Computed values

Calculations on MoYB4 (space group Pbam, #55) with r2SCAN yield a rms displacement at 298 K (B, a) of 0.059 Å, a rms displacement at 298 K (B, b) of 0.058 Å and a rms displacement at 298 K (B, c) of 0.064 Å.

With HSE06+BSE, we obtain for Ta2SbAsO10 (space group P-4, #81) a refractive index at 589 nm with excitons of 2.116.

Calculations on ZnGdCsPo3 (space group Cmcm, #63) with r2SCAN+rVV10 yield a field gradient Vzz (Cs) of 2.64 ×10²¹ V/m², a field gradient's asymmetry (Cs) of 0.49, a quadrupole coupling size (Cs) of 0.219 MHz, a highest NQR line (Cs) of 0.046 MHz, a field gradient Vzz (Gd) of 4.76 ×10²¹ V/m² and a field gradient's asymmetry (Gd) of 0.36.

With r2SCAN, we obtain for AlGaIn2P4 (space group P-42c, #112) a magnetic moment of 0.00 μB/atom.

With r2SCAN, we obtain for Pd3Gd (space group Pm-3m, #221) a volume of 17.6 Å³/atom. In the lab, it shows a volume of 16.98 Å³/atom (diffraction).

With r2SCAN, we obtain for ZnCu2Zr (space group F-43m, #216) a wavelength (dip in reflectance) of 550 nm and a reflectance (dip in reflectance) of 38 %.

With r2SCAN, we obtain for CuSeO4·H2O (space group P-1) a percent change of axes for 1 percent of volume (a) of 0.23, a percent change of axes for 1 percent of volume (b) of 0.27 and a percent change of axes for 1 percent of volume (c) of 0.36.

Calculations on Zn12CdMg11O24 (space group P-3m1, #164) with DD-r2SCANH with spin-orbit coupling yield a calculated band gap of 5.01 eV.

With r2SCAN, we obtain for Ru4TiZr3 (space group Pmmm, #47) a plasma frequency of 4.71 eV, a rms Fermi velocity of 7.55 ×10⁵ m/s, a resistivity times mean free path of 17.1 ×10⁻¹⁶ Ω m², a lowest plasma frequency of 4.54 eV, a highest plasma frequency of 4.81 eV and a resistivity times mean free path along best axis of 16.4 ×10⁻¹⁶ Ω m².

With r2SCAN+rVV10 and r2SCAN, we obtain for CaLa2Se4 (space group I-42d) (remark: signs depend on the cell's orientation) a piezoelectric stress coefficient (e14) of -0.29 C/m² and a piezoelectric stress coefficient (e36) of -0.33 C/m².

Calculations on Ba2SmCu3O7 (Sm123) (space group Pmmm, #47) with r2SCAN yield a unscreened plasma energy of free electrons of 2.18 eV, a least unscreened plasma energy over polarisations of 0.49 eV, a lowest plasmon of 20.77 eV, a sunlight absorbed by an opaque piece of 71 %, a daylight through a 10 nm film of 69 % and a width of hyperbolic range of 0.20 eV.

With r2SCAN, we obtain for an Al3Y6O(010) slab (space group Cmc2_1, #36) a surface energy of 1.08 J/m2.

Calculations on EuHAsO4 (space group P2/c, #13) with r2SCAN yield a site moments (Eu) of 6.76 μB.

With r2SCAN, we obtain for Nb2Eu3CaO9 (space group P-3m1, #164) a nearest neighbours (Nb–O) of 1.88 Å, a nearest neighbours (Ca–O) of 2.24 Å and a nearest neighbours (Eu–O) of 2.62 Å.

With r2SCAN, we obtain for HfZrMo4O16 (space group C2) (+0.5% biaxial strain in the (001) plane) (remark: doubtful) a hole mass (harmonic mean over directions) of 2.075 m_e.

With r2SCAN, we obtain for a neutral Al vacancy in Rh2Al9 (space group P21/c) (site 2a at 0 0 0, Al-rich) a unrelaxed formation energy of 1.84 eV and a change of net moment of 0.0 μB.

With r2SCAN+U, we obtain for Sr7CaMnTi7O24 (space group R3m) a density of 5.03 g/cm³.

With r2SCAN, we obtain for Co2Ti2Sc (space group I4/mmm, #139) a formation energy of -0.17 eV/atom.

With PBE0, we obtain for Heusler GaFeCo2 a spin moment of Co of 1.53 μB and a spin moment of Fe of 3.20 μB.

With AM05, we obtain for AlCd2AgSe4 (space group P1, #1) (P1-type order, 50% pairs of dissimilar atoms) (remark: doubtful: it includes the strain energy of another functional's geometry) an energy relative to the Cm order of 0.620 meV/atom.

Calculations on the hydrogen interstitial (H_i) in NbCu2AgSe4 (space group P-42m, #111) (in the growth limit that most favours this defect) with r2SCAN+rVV10 with HSE06 band edges yield a formation energy with Fermi level in mid gap of 2.08 eV.

With r2SCAN, we obtain for Al3IrY3GeSi (space group P-6, #174) an elastic constant (C11) of 176 GPa, an elastic constant (C12) of 53.8 GPa, an elastic constant (C13) of 67.5 GPa, an elastic constant (C33) of 218 GPa and an elastic constant (C44) of 104 GPa.

With r2SCAN shifted to the HSE06 gap, we obtain for SbO(SO4) (space group P-1) a refractive index at 589 nm (at 35° from a) of 1.85, a refractive index at 589 nm (at 38° from b) of 1.89 and a refractive index at 589 nm (at 5° from c) of 2.31.

With r2SCAN, we obtain for Sn4Au2Ba (space group P4_2/mnm, #136) a states at the Fermi level of 0.48 per eV per atom.